DFT results

Compound; Symmetry; Case; Functional; Volume [Å³/atom]; measured
Ni2Sc8N8H; C2/m, No. 12; -; DFT-r2SCAN; 11.0; -
VTiMoS6; P3m1, No. 156; -; HSE06+D3(BJ); 16.9; -
CF5NS2; P-1; at 4.5 GPa; HSE06+D3; 12.3; CF5NS2 (P-1) at ambient pressure: volume 15.72 Å³/atom (diffraction)
Sr5LaV2O7N3; P-1, No. 2; -; DFT-r2SCAN; 15.2; -
NiTi(PO4)2; P21/m, No. 11; -; r²SCAN+U; 11.4; -
Gd2CN2O2; P-3m1, No. 164; -1.6% isotropic strain within the (0001) plane; SevenNet-l3i5 (machine-learned potential); 14.5; -
Lu2IrCo; P4/mmm; at 2.5 GPa; DFT-r2SCAN; 17.9; -
BeB4; Pnma, No. 62; -; DFT-r2SCAN; 8.3; -